DFT results

Formula & Symmetry & Case & Theory & Result & measured \\
\hline
ScPd2Cd & Fm-3m & - & PBEsol & elastic constant C$_{44}$ 63.82 GPa; Poisson's ratio (Voigt–Reuss–Hill average) 0.426 & - \\
potassium lutetium telluride KLuTe$_{2}$ & R$\bar{3}$m & lattice fixed to that of KGdTe$_{2}$ & MACE-MPA-0 (machine-learned potential) & elastic constant C$_{44}$ 11.42 GPa; Poisson's ratio (Voigt–Reuss–Hill average) 0.236; longitudinal wave velocity of the polycrystalline aggregate 2.687 km/s; aggregate shear-wave velocity V$_{S}$ 1.580 km/s; elastic Debye temperature θ$_{D}$ 156.5 K & - \\
palladium nickel aluminum phosphide PdNi$_{4}$AlP & P4/mmm & - & SevenNet-0 (machine-learned potential) & elastic constant C$_{44}$ 56.73 GPa; Poisson's ratio (Voigt–Reuss–Hill average) 0.369; longitudinal wave velocity of the polycrystalline aggregate 5.690 km/s; aggregate shear-wave velocity V$_{S}$ 2.591 km/s; elastic Debye temperature θ$_{D}$ 377.9 K & - \\
gadolinium tin nitride GdSnN & P4/nmm & - & MACE-MPA-0 (machine-learned potential) & elastic constant C$_{44}$ 6.78 GPa; Poisson's ratio (Voigt–Reuss–Hill average) 0.314; longitudinal wave velocity of the polycrystalline aggregate 2.600 km/s; aggregate shear-wave velocity V$_{S}$ 1.353 km/s; elastic Debye temperature θ$_{D}$ 160.2 K & - \\
NbAs & I41md & - & PET-OMAD-S (machine-learned potential) & elastic constant C$_{44}$ 76.59 GPa; Poisson's ratio (Voigt–Reuss–Hill average) 0.291; longitudinal wave velocity of the polycrystalline aggregate 5.617 km/s; aggregate shear-wave velocity V$_{S}$ 3.052 km/s; elastic Debye temperature θ$_{D}$ 392.7 K & Debye temperature = 450 K (Weyl semimetal phase, single crystal, calorimetric, thermal relaxation calorimetry) \\
Cd$_{2}$Be$_{2}$S$_{3}$Se & P3m1 & - & PET-OMat-S (machine-learned potential) & elastic constant C$_{44}$ 24.78 GPa; Poisson's ratio (Voigt–Reuss–Hill average) 0.316; longitudinal wave velocity of the polycrystalline aggregate 4.728 km/s; aggregate shear-wave velocity V$_{S}$ 2.454 km/s; elastic Debye temperature θ$_{D}$ 297.9 K & - \\
Ba$_{2}$Zn$_{2}$SiSn & P$\bar{6}$m2 & - & MACE-MPA-0 (machine-learned potential) & elastic constant C$_{44}$ 21.51 GPa; Poisson's ratio (Voigt–Reuss–Hill average) 0.266; longitudinal wave velocity of the polycrystalline aggregate 3.654 km/s; aggregate shear-wave velocity V$_{S}$ 2.063 km/s; elastic Debye temperature θ$_{D}$ 219.8 K & - \\
BaPdPO6 & P312 & - & SevenNet-0 (machine-learned potential) & elastic constant C$_{44}$ 36.61 GPa; Poisson's ratio (Voigt–Reuss–Hill average) 0.334; longitudinal wave velocity of the polycrystalline aggregate 5.408 km/s; aggregate shear-wave velocity V$_{S}$ 2.699 km/s; elastic Debye temperature θ$_{D}$ 374.2 K & - \\